Laboratory data

Researchers measured Yb2O3 (Ia-3, Z = 16, diffraction) and found that its volume of the conventional unit cell is 1134 Å³. Researchers measured TlMnF3 (Pm-3m, Z = 1) and found that its volume of the conventional unit cell is 77.31 Å³. When KZnF3 (perovskite, Pm-3m, Z = 1, cubic or pseudocubic cell) is measured, the volume of the conventional unit cell is 66.92 Å³. Researchers measured CeRh3 (Pm-3m, 4 atoms per cell, diffraction) and found that its volume of the conventional unit cell is 65.1 Å³. When Na3CoN6O12 (R-3m, hexagonal axes, 66 atoms per cell, diffraction) is measured, the volume of the conventional unit cell is 786.4 Å³. When Pr (hexagonal ABAC, P63/mmc, 4 atoms per cell, 293 K) is measured, the volume of the conventional unit cell is 138 Å³. Researchers measured KYbSe2 (R-3m, hexagonal axes, 12 atoms per cell, single crystal, 200 K, single-crystal X-ray diffraction) and found that its volume of the conventional unit cell is 332.7 Å³. Researchers measured TiSe2 (P-3c1, Z = 8, single crystal, 30 K, synchrotron single-crystal X-ray diffraction) and found that its volume of the conventional unit cell is 517.6 Å³. When NbSi2 (P6222, Z = 3, diffraction) is measured, the volume of the conventional unit cell is 131.4 Å³. Researchers measured Th2Ag (I4/mcm, Z = 4, diffraction) and found that its volume of the conventional unit cell is 336.8 Å³. When ScFe2 (P63/mmc, 12 atoms per cell, powder, energy-dispersive XRD at zero pressure) is measured, the volume of the conventional unit cell is 172.2 Å³. When TlC4N4H2 (C2/c, Z = 8, 100 K, diffraction) is measured, the volume of the conventional unit cell is 1086 Å³. Researchers measured LiInS2 (orthorhombic wurtzite-type (beta-NaFeO2 type), Pna21, 16 atoms per cell, Pna21 setting, X-ray diffraction) and found that its volume of the conventional unit cell is 356.8 Å³. Researchers measured Mn3Al2(SiO4)3 (garnet, Ia-3d, Z = 8) and found that its volume of the conventional unit cell is 1557 Å³. Researchers measured CuH12C6N2O8 (Fdd2, 232 atoms per cell, 293 K, diffraction) and found that its volume of the conventional unit cell is 2075 Å³. When FeH12C2N2Cl4 (Pccn, Z = 4, 253 K, diffraction) is measured, the volume of the conventional unit cell is 989.6 Å³. Researchers measured EuPb3 (Pm-3m, Z = 1, diffraction) and found that its volume of the conventional unit cell is 119 Å³. When Ba3Al2Sn2 (Immm, Z = 2, diffraction) is measured, the volume of the conventional unit cell is 495.8 Å³. When Cu9Ga4 (cubic, P-43m, 52 atoms per cell) is measured, the volume of the conventional unit cell is 669.2 Å³. When TiOs (Pm-3m, Z = 1, diffraction) is measured, the volume of the conventional unit cell is 28.93 Å³. When RbLiCrO4 (P63, Z = 2, diffraction) is measured, the volume of the conventional unit cell is 236.9 Å³. Researchers measured KNaS (Pnma, Z = 4, X-ray diffraction) and found that its volume of the conventional unit cell is 299.2 Å³. When HoNi2B2C (body-centered tetragonal, I4/mmm, 12 atoms per cell, powder, 10 K, neutron diffraction) is measured, the volume of the conventional unit cell is 129.6 Å³. Researchers measured C12H16Cl4N2O6Pd (P-1, 41 atoms per cell, 173 K, diffraction) and found that its volume of the conventional unit cell is 463.9 Å³.